DFT results

Formula	Space group	Case	Method	Result	observed
Cd7In2Te10	#5	-	r²SCAN+rVV10	effective mass of electrons 0.12 m₀	-
MoGaB	#141	-	PBEsol, quasi-harmonic to first order	PBEsol coefficient of linear thermal expansion (CLTE) at 300 K, averaged over the three axes 8.2 10⁻⁶/K; DFT-PBEsol average linear TEC in the range 300–1000 K 9.2 10⁻⁶/K; average Grüneisen parameter at 300 K (PBEsol) 1.83; PBEsol thermal pressure coefficient at 300 K 5.38 MPa/K	-
ScHfSb	#129	-	r²SCAN	density 8.37 g/cc; cohesive energy 5.07 eV atom⁻¹; DOS at the Fermi level 0.821 per eV per atom	-
rock-salt LiCl	Fm-3m	+3% biaxial strain in the (110) plane	LDA	mean atomic volume 16.1 Å³ per atom	unstrained LiCl (Fm-3m): volume = 17.00 Å³/atom (diffraction)